DFT results

Task: estimate the r²SCAN+SOC result for Hf2In2N in No. 166.
Answer: density of states within about 0.2 eV of the Fermi level 0.353 states/eV per atom

Q: What does r²SCAN with HSE06 band edges give for an oxygen vacancy in K3NaO6Th2 in No. 15 (8f (0.15, 0.27, 0.65), growth conditions giving the lowest defect formation energy) (remark: further charges may be stable)?
A: The formation energy with Fermi level in mid gap is 1.02 eV.

Task: estimate the r²SCAN result for S2ScY in No. 160.
Answer: colour CIELAB (L*) 76, colour CIELAB (a*) 2, colour CIELAB (b*) 37 and colour CIELAB (C*) 37

Q: What does r²SCAN+rVV10 give for Na2Pb3Te6U in No. 12?
A: The distance to the next valence band of its spin is 0.27 eV.

Q: What does HSE06 give for the Al 2p3/2 photoelectron line of YAG (YAG)?
A: The binding energy from the valence band top is 70.40 eV.

Q: What does r²SCAN+rVV10 with HSE06 band edges give for MgCl2 (0001) (P-3m1) grown on SnO2 (100) (P42/mnm)?
A: The valence offset (film less substrate) is 0.0309 eV and the conduction offset (film less substrate) is 4.18 eV.

Q: What does r²SCAN give for AmCaMgNbO6 in No. 7?
A: The mean Bader charge (Ca) is 1.61 e, the mean Bader charge (Mg) is 1.76 e, the mean Bader charge (Am) is 2.09 e, the mean Bader charge (Nb) is 2.83 e and the mean Bader charge (O) is -1.38 e.

Task: estimate the r²SCAN result for Al2La6O in No. 225 (uniaxial [110] strain of +1.5%).
Answer: density 5.748 g/cm³, mean distance to the nearest neighbour 2.744 Å, shortest distance from Al to its first shell of neighbours 3.563 Å, longest distance from Al to its first shell of neighbours 3.631 Å and mean transverse strain -0.359 %

Task: estimate the PBEsol result for B2CrTa2 in No. 127.
Answer: shear modulus 222 GPa and Young's modulus 533 GPa

Q: What does r²SCAN give for Pt2W in No. 71?
A: The elastic constant (C11) is 527 GPa, the elastic constant (C12) is 259 GPa, the elastic constant (C13) is 149 GPa, the elastic constant (C22) is 468 GPa, the elastic constant (C23) is 244 GPa and the elastic constant (C33) is 552 GPa.

Q: What does r²SCAN+rVV10 give for the 189Os Mössbauer spectrum of C10H10Cl6N2Os in No. 72?
A: The isomer shift against a source of ¹⁸⁹Ir (Os) is 0.94 mm/s.

Q: What does r²SCAN give for Pd2Be in I4/mmm?
A: The bulk modulus is 182 GPa.

Q: What does HSEsol give for alpha-ferric oxide?
A: The bulk modulus is 233 GPa.
Experimentally, it has a bulk modulus of 231 GPa (powder, X-ray diffraction under hydrostatic compression below 30 kbar).

Task: estimate the r²SCAN result for Ta5Ga2Sn in Fmmm.
Answer: electrons per atom (filled shells, Sn 5s) 1.2, band centre from the Fermi level (filled shells, Sn 5s) -8.69 eV, electrons per atom (filled shells, Sn 5p) 2.9 and band centre from the Fermi level (filled shells, Sn 5p) -3.71 eV

Q: What does r²SCAN give for jadeite (NaAlSi2O6) in C2/c?
A: The quadrupole coupling size (Al) is 1.21 MHz, the highest NQR line (Al) is 0.324 MHz, the field gradient Vzz (Si) is -3.24 ×10²¹ V/m² and the field gradient's asymmetry (Si) is 0.20.

Task: estimate the LDA result for GeIn2P4Sn in No. 42 (remark: doubtful: it includes the strain energy of another functional's geometry).
Answer: energy of formation -0.01 eV per atom

Q: What does r²SCAN+rVV10 give for BaTb2S4 in Pnma (at 300 K)?
A: The lattice thermal conductivity is 3.5 W/(m K), the isotopically pure lattice thermal conductivity is 3.5 W/(m K), the lattice thermal conductivity in 100 nm grains is 2.2 W/(m K), the lattice thermal diffusivity is 2.3 mm²/s, the isochoric heat capacity is 1.51 MJ/(m³ K) and the heat capacity weighted anharmonic linewidth percent of frequency is 1.7.

Task: estimate the Meep, on r²SCAN with the gap of HSE06 result for BeLiN in No. 14.
Answer: efficiency of a flat lens's zone at 532 nm 27.8 %

Q: What does r²SCAN give for In2RuSc5 in No. 55?
A: The states at the Fermi level is 0.66 per eV per atom.

Q: What does r²SCAN give for BGaLi2S4 in No. 82?
A: The electron mass (in the ab plane) is 0.51 m_e and the electron mass (along c) is 0.41 m_e.

Task: estimate the r²SCAN result for AgPd2 in No. 139.
Answer: field gradient Vzz (Pd) -3.32 ×10²¹ V/m², field gradient's asymmetry (Pd) 0.00, quadrupole coupling size (Pd) 53.0 MHz, highest NQR line (Pd) 15.9 MHz, field gradient Vzz (Ag) -1.57 ×10²¹ V/m² and field gradient's asymmetry (Ag) 0.00

Q: What does r²SCAN+rVV10 give for glassy (HfO2)0.974(Nb2O5)0.026 (remark: a learned potential made the glass; this method failed its lab check; its conductivities tend to be low)?
A: The Allen-Feldman thermal conductivity (600 K) is 1.05 W/(m K).

Task: estimate the evGW@r²SCAN result for Mg2Zn3SSe4 in R3m.
Answer: computed smallest direct gap 3.304 eV

Q: What does r²SCAN give for MgO3Pb in No. 161?
A: The field gradient Vzz (O) is 9.10 ×10²¹ V/m², the field gradient's asymmetry (O) is 0.46, the quadrupole coupling size (O) is 5.63 MHz and the highest NQR line (O) is 1.63 MHz.